aluminium orthovanadate (AlVO4) [P-42_1m] (at a pressure of 4 GPa) was studied in PW91, where its calculated direct band gap equals 1.060 eV.

NaV2Se2F [I4mm] was studied in DFT (r2SCAN), where its calculated electronic band gap equals 1.7 eV.

Co2VO5 [P-1] was studied in DFT (r2SCAN), where its total magnetic moment per atom equals 0.0 μB per atom.

Within PET-OMAD-S (machine-learned potential), potassium lutetium sulfide (KLuS2) [R-3m] is found to have a bulk modulus B of 43 GPa.

Within vdW-DF3-opt2, TiTeS [P3m1] is found to have a density ρ of 5.07 g/cm^3 and a DOS at EF of 0.448 per eV per atom.

Within DFT-PBE, TiSiC2 [P3m1] ((0001) plane strained biaxially by +1%) (remark: doubtful) is found to have a static dielectric constant ε0 of 23.

Within r2SCAN with spin-orbit coupling, thallium monofluoride (TlF) [Imm2] is found to have a valence-band-edge spin splitting calculated with r²SCAN of 4 meV, a r2SCAN Rashba coefficient αR at the valence band maximum of 0.08 eV Å, a fraction of the valence-band-edge spin texture along a single axis (r2SCAN) of 87 %, a r²SCAN-calculated overall uniaxial share of spin polarisation at the valence band edge of 87 % and a r²SCAN spin-splitting energy ΔE at the CBM of 0.000 meV.

The (11-20) facet of K4HgP2 [R-3m] (t_film = 5.6 Å) was studied in HSE06@PBE, where its calculated direct band gap equals 1.107 eV.

Within DFT (r2SCAN), TaCr2C2 [Cmcm] is found to have a max. atomic moment of 2.10 Bohr magnetons, a Js of 0.00 T, an absolute spin polarisation at the Fermi level of 0.0 % and an energy of the lowest non-ferromagnetic order relative to the ferromagnetic state of -138.3 meV per magnetic atom.

trichlorine nitride (NCl3) [Cmc2_1] was studied in r2SCAN+D4, where its density ρ equals 2.07 g/cm^3 and its E_hull (compound itself excluded from the hull) equals 529 meV/atom. Experiment gives NCl3 (Pnma) a density of 2.05 g/cm³ (single crystal, measured density).

SrCu2(BO3)2 [I-42m] was studied in DFT (r2SCAN), where its maximum altermagnetic spin splitting equals 0.04 eV, its average AM spin splitting equals 0.005 eV and its energy of the lowest non-altermagnetic order relative to the lowest altermagnetic order equals 0.1 meV per magnetic atom.

Within hybrid DFT (HSE06), SbAs [R3m] is found to have a calculated electronic band gap of 0.0 eV. As measured, it has a band gap of 0 eV (metallic, no gap).

Within an estimate of Eu²⁺'s light (r2SCAN+U ΔSCF and a learned potential's force constants, scaled to measurement), cubic barium difluoride [Fm-3m] is found to have an estimated photon energy of the 5d–4f luminescence of divalent europium of 2.89 eV.

Within DFT-PBEsol, TiNbN2 [P-6m2] is found to have a density ρ of 6.940 g/cm^3, a mean NN distance of 2.164 Å, a lattice parameter a of 2.907 Å, a lattice parameter c of 5.520 Å and a mean Nb-site bond distance (CN = 6) of 2.190 Å.

Within DFT (r2SCAN), orthorhombic neodymium orthochromite is found to have an atomic volume of 12 Å³/atom. As measured, it has a volume of 11.33 Å³/atom (diffraction).

Within r2SCAN+rVV10, Fr4TlIBr4 [Cmcm] is found to have a density ρ of 6.32 g/cm^3 and an E_hull (compound itself excluded from the hull) of 13 meV/atom.